Calculated properties

monoclinic RbTlO (C2/m) by G0W0 from r2SCAN -> bandgap calculated with G0W0 2.50 eV
monoclinic KMg2InO4 (P2/m) by G0W0 from r2SCAN -> bandgap calculated with G0W0 5.12 eV
trigonal ZrSeS (P3m1) by G0W0 from r2SCAN -> bandgap calculated with G0W0 1.62 eV [measured: ZrSeS (alloy, P-3m1): band gap = 1.32 eV (optical absorption)]
BiNbO4 (Pnna) by G0W0 from r2SCAN -> bandgap calculated with G0W0 4.47 eV [measured: optical gap = 3.08 eV (at an unstated temperature, by diffuse reflectance, on a polycrystal)]